## scheelite-type lutetium vanadate [I41/a], -1.2% biaxial strain in the (110) plane
r2SCAN-L results
volume per atom: 11.3 Å³ per atom
experimental value: unstrained LuVO4 (I41/amd): volume 12.80 Å³/atom (298 K, diffraction)

## C4H12Br4CuN2 [C2/c], at 9 GPa
r2SCAN+D3(BJ) results
max. atomic spin moment m_s: 0.472 μ_B

## Pt3Co [Pm-3m]
BEEF-vdW results
compression modulus: 205 GPa

## IrInLaO6 [P-31c]
r2SCAN meta-GGA results
remark: without LO-TO splitting
top zone-centre optical mode: 719 1/cm

## Bi3LuO6 [R-3], hole-type charge carriers
HSE06 with spin–orbit coupling results
maximum PF/τ at 300 K: 11 ×10¹⁰ W/(m K² s)
maximum PF/τ at 600 K: 12 ×10¹⁰ W/(m K² s)
maximum PF/τ at 900 K: 14 ×10¹⁰ W/(m K² s)

## ZnAuPd [I4mm]
LAK results
volume per atom: 16.5 Å³ per atom

## AgGdBaTe2Se [Cmcm]
r2SCAN+rVV10 results
average Bader charge of Ag: 0.08 e
average Bader charge of Ba: 1.43 e
average Bader charge of Gd: 1.79 e
average Bader charge of Te: -1.09 e
average Bader charge of Se: -1.12 e

## Sr2Pt4CuAl3 [P-4m2], In substituting for Al (4-fold site), 1 in 12
MS0 results
remark: doubtful: it includes the strain energy of another functional's geometry
substitution energy: 0.65 eV

## ordered CdSe0.8S0.2 [R3m]
r2SCAN meta-GGA results
enthalpy of formation: -0.77 eV per atom

## GaRhSc2 [P4/mmm]
r2SCAN meta-GGA results
unscreened free-electron (Drude) plasma energy: 4.69 eV
smallest principal Drude plasma energy ħω_p: 4.61 eV
lowest plasmon energy: 13.62 eV
−Re(ε)/Im(ε) at a wavelength of 633 nm: 0.02
fraction of incident sunlight absorbed by an opaque specimen: 45 %
light transmittance τ_v of a 10 nm layer: 28 %

## RhSF [P3m1], fluorine-site oxygen, in the growth that favours it most
r2SCAN+rVV10 with HSE06 band edges results
ΔE_f(q = 0) with the Fermi energy at the VBM: 1.25 eV
ΔE_f(q = -1) with the Fermi energy at the VBM: 2.11 eV

## C10H14O2 [P21/c]
r2SCAN+rVV10 results
average Bader charge of C: 0.18 e
average Bader charge of H: 0.04 e
average Bader charge of O: -1.17 e

## Pt21Ru3Tm8 [Fm-3m]
r2SCAN meta-GGA results
remark: 4f levels left out
computed electronic band gap: 0.00 eV

## CaScPt2Zn2 [P-3m1]
r2SCAN meta-GGA results
elastic constant C11: 147 GPa
elastic constant C12: 117 GPa
elastic constant C13: 51.2 GPa
elastic constant C33: 78.5 GPa
elastic constant C44: 25.1 GPa
elastic constant C14: 1.4 GPa

## BiAuRb2 [Cmcm]
HSE06 hybrid DFT results
computed minimum vertical gap between the valence and conduction bands: 1.49 eV
computed electronic band gap E_g with SOC included: 1.41 eV

## TaTiGaO6 [P42nm]
r2SCAN meta-GGA results
enthalpy of formation: -2.88 eV per atom